DFT results

| Crystal | Symmetry | System | Method | Remark | Result | experiment |
|---|---|---|---|---|---|---|
| NaBC | P-6m2 | - | PBEsol | - | unit cell dimension a 2.807 Å; lattice constant c 4.163 Å; theoretical density 2.678 g/cm3; mean nearest-neighbour (NN) spacing 1.960 Å | - |
| Co4Pd5PtNi2 | P1 | P1 order with 40% unlike pairs | r2SCAN | - | unit cell dimension a 5.341 Å; lattice constant b 5.359 Å; lattice constant c 6.891 Å; theoretical density 11.34 g/cm3; mean nearest-neighbour (NN) spacing 2.515 Å | - |
| C5FeO5 | C2/c | - | HSE06+D3 | - | unit cell dimension a 11.71 Å; lattice constant b 6.751 Å; lattice constant c 9.308 Å; theoretical density 1.860 g/cm3; mean nearest-neighbour (NN) spacing 1.202 Å; angle between the a and c axes of the conventional cell 108.1 ° | a = 11.71, b = 6.8, c = 9.28 Å (X-ray diffraction, on the paper's own axes) |
| K2Bi8Se13 | P-1 | - | HSE06 | - | unit cell dimension a 4.178 Å; lattice constant b 12.30 Å; lattice constant c 13.92 Å | - |
| Hg4Cd2MgTe7 | P1 | Al_{Cd} center (site 2 of 2), sublattice concentration 1/4 | r2SCAN | - | unit cell dimension a 4.647 Å; lattice constant b 10.34 Å; lattice constant c 11.30 Å; mean distance between the dopant and its 4 nearest neighbours 2.669 Å; per-atom volume change ΔV/V_0 -0.114 % | - |
| Co4Pd3Ni2 | C2/m | - | PBEsol | - | unit cell dimension a 10.79 Å; lattice constant b 3.623 Å; lattice constant c 5.796 Å; theoretical density 10.37 g/cm3; mean nearest-neighbour (NN) spacing 2.445 Å; angle between the a and c axes of the conventional cell 108.1 ° | - |
| C7H8Cl2O4 | C2 | at 8 GPa | HSE06+D3 | - | unit cell dimension a 13.30 Å; lattice constant b 8.247 Å; lattice constant c 8.907 Å; theoretical density 2.098 g/cm3; mean nearest-neighbour (NN) spacing 1.210 Å; minimum first-shell coordination distance d_min of Cl 1.719 Å | C7H8Cl2O4 (C2): a = 14.253, b = 8.979, c = 9.711 Å (single crystal, 100 K, single-crystal X-ray diffraction, on the paper's own axes) |
| α-ThSi2-type LaSi2 | I41/amd | - | rVV10 | - | unit cell dimension a 4.377 Å; lattice constant c 13.935 Å | a = 4.27, c = 13.74 Å (ThSi2 type) |
| Al4InAs4Sb | R3m | biaxially strained by -1% in the (0001) plane | HSE06 | - | unit cell dimension a 4.100 Å; lattice constant c 51.10 Å; theoretical density 4.314 g/cm3; mean nearest-neighbour (NN) spacing 2.487 Å; minimum first-shell coordination distance d_min of As 2.444 Å; longest As bond length in the first coordination shell 2.637 Å | - |
| ThOSe | P4/nmm | - | optB86b-vdW | - | unit cell dimension a 4.025 Å; lattice constant c 7.051 Å | a = 4.018, c = 7.02 Å (100 K, diffraction) |
| RbBrF6 | R-3m | - | HSE06 | - | unit cell dimension a 7.867 Å; lattice constant c 7.762 Å; theoretical density 3.345 g/cm3; mean nearest-neighbour (NN) spacing 2.010 Å; average distance from Rb to its 12 nearest neighbors 3.103 Å | - |
| Ni4PdTi | F-43m | In_{Pd} center, sublattice concentration 1/4 | r2SCAN | - | unit cell dimension a 6.625 Å; mean distance between the dopant and its 16 nearest neighbours 2.807 Å; per-atom volume change ΔV/V_0 1.497 % | - |
| Mn2CaSb2 | P-3m1 | - | PBEsol | not the ground state | unit cell dimension a 4.173 Å; lattice constant c 7.601 Å; theoretical density 5.701 g/cm3; mean nearest-neighbour (NN) spacing 2.702 Å; shortest interatomic contact 2.594 Å | a = 4.536, c = 7.493 Å (single crystal, single-crystal XRD) |
| Ga2Y2Se | R-3m | - | r2SCAN | - | unit cell dimension a 4.111 Å; lattice constant c 22.87 Å; theoretical density 5.898 g/cm3; mean nearest-neighbour (NN) spacing 2.749 Å | - |
| hexagonal YSi2 | - | +1.6% strain applied along the [0001] axis | r2SCAN | - | unit cell dimension a 4.069 Å; lattice constant c 4.045 Å; theoretical density 4.154 g/cm3; mean nearest-neighbour (NN) spacing 2.599 Å; minimum first-shell coordination distance d_min of Si 2.349 Å; longest Si bond length in the first coordination shell 2.349 Å | unstrained YSi2 (AlB2 type, P6/mmm): a = 3.85, c = 4.14 Å; unstrained YSi2 (hexagonal, P6/mmm): density = 4.265 g/cm³ (X-ray) |
| PtSn2VSe8 | P-3m1 | - | r2SCAN+rVV10 | - | unit cell dimension a 3.736 Å; lattice constant c 23.56 Å; theoretical density 6.502 g/cm3; mean nearest-neighbour (NN) spacing 2.616 Å | - |